DFT results

Compound, Method, Remark, Bulk elastic modulus [GPa], observed
simple cubic As, optB88-vdW, doubtful, 77, "As (R-3m): bulk modulus 41.2 GPa (single crystal, single-crystal X-ray diffraction in helium at room temperature)"